First-principles data

Calculations on ZrO2 (Pnma) with GGA-PBE yield an average volume per atom of 12.2 Å³ per atom. Measurements on ZrO2 (P21/c) find a volume of 11.74 Å³/atom (diffraction). Calculations on cubic CuMgP (F-43m, No. 216) with r2SCAN meta-GGA yield an average volume per atom of 16.2 Å³ per atom. With r2SCAN meta-GGA, we obtain for cubic AgS<sub>2</sub> (Pa-3, No. 205) an average volume per atom of 19.8 Å³ per atom. With GGA-PBEsol, we obtain for hexagonal HfB<sub>2</sub> (-0.8% [0001] uniaxial strain) an average volume per atom of 9.7 Å³ per atom. Measurements on unstrained HfB2 (P6/mmm) find a volume of 9.90 Å³/atom (diffraction). With HSE06+D3, we obtain for BaTh2SeS4 (I4/mcm) an average volume per atom of 24.8 Å³ per atom. With GGA-PBEsol, we obtain for Cr3Si-type AlMo<sub>3</sub> (6 GPa) an average volume per atom of 14.5 Å³ per atom. Calculations on orthorhombic La<sub>3</sub>O<sub>6</sub>B (Pmn2<sub>1</sub>, No. 31) with r2SCAN meta-GGA yield an average volume per atom of 18.2 Å³ per atom. With HSE06 hybrid DFT, we obtain for tetragonal BiPb<sub>2</sub>TlO<sub>4</sub> (P4mm, No. 99) an average volume per atom of 21.9 Å³ per atom. With GGA-PBEsol, we obtain for rock-salt LiH an average volume per atom of 7.9 Å³ per atom. As measured, it has a volume of 8.16 Å³/atom (diffraction). Calculations on monoclinic AgNa<sub>5</sub>Ge<sub>2</sub>S<sub>7</sub> (C2/c, No. 15) with r2SCAN meta-GGA yield an average volume per atom of 22.4 Å³ per atom. Experiment gives AgNa5Ge2S7 (C2/c) a volume of 22.52 Å³/atom (296 K, diffraction). Calculations on tetragonal V<sub>5</sub>Cs<sub>2</sub>O<sub>13</sub> (I4mm, No. 107) with r²SCAN+U yield an average volume per atom of 17.9 Å³ per atom. With vdW-DF3-opt2, we obtain for orthorhombic CuSiO<sub>3</sub> (Pmma, No. 51) an average volume per atom of 11.6 Å³ per atom. When CuSiO3 (R-3) is measured, the volume is 15.50 Å³/atom (diffraction). Calculations on W7Mo (P-4m2) with GFN1-xTB (tight binding) yield an average volume per atom of 17.8 Å³ per atom. With r2SCAN meta-GGA, we obtain for CaLa2Cu2O6 (I4/mmm) an average volume per atom of 12.8 Å³ per atom. With r2SCAN meta-GGA, we obtain for A7 Sb (+2% isotropic strain within the (10-10) plane) an average volume per atom of 32.4 Å³ per atom. Experiment gives unstrained Sb (R-3m) a volume of 30.20 Å³/atom (diffraction). Calculations on zinc-blende GaAs (F-43m, No. 216) (+2.4% [110] uniaxial strain) with GGA-PBEsol yield an average volume per atom of 23.0 Å³ per atom. Measurements on unstrained GaAs (F-43m) find a volume of 22.59 Å³/atom (diffraction). Calculations on ε-TiH<sub>2</sub> with PET-OMat-S (machine-learned potential) yield an average volume per atom of 7.2 Å³ per atom. Experiment gives it a volume of 7.25 Å³/atom (diffraction). Calculations on Ag2Mo3O9(SeO3) (P21/c) with r2SCAN meta-GGA yield an average volume per atom of 14.0 Å³ per atom. With PBE+U, we obtain for NaMn3Nb4O12 (Im-3) an average volume per atom of 11.9 Å³ per atom. Calculations on W2Ge3 (I4/mmm) with PET-OMAD-S (machine-learned potential) yield an average volume per atom of 15.0 Å³ per atom. With r2SCAN meta-GGA, we obtain for hcp Ag (P63/mmc) an average volume per atom of 17.3 Å³ per atom. In experiments on it, the volume is 17.81 Å³/atom (diffraction). Calculations on rhombohedral AlBN<sub>2</sub> (R3m, No. 160) (-1.6% isotropic strain within the (0001) plane) with optB88-vdW yield an average volume per atom of 8.1 Å³ per atom. With r2SCAN meta-GGA, we obtain for Pb2MgWO6 (R3) an average volume per atom of 12.8 Å³ per atom. Experimentally, Pb2MgWO6 (Pnma) has a volume of 12.88 Å³/atom (diffraction). Calculations on rock-salt LiCl with GGA-PBE yield an average volume per atom of 17.0 Å³ per atom. As measured, it has a volume of 17.00 Å³/atom (diffraction).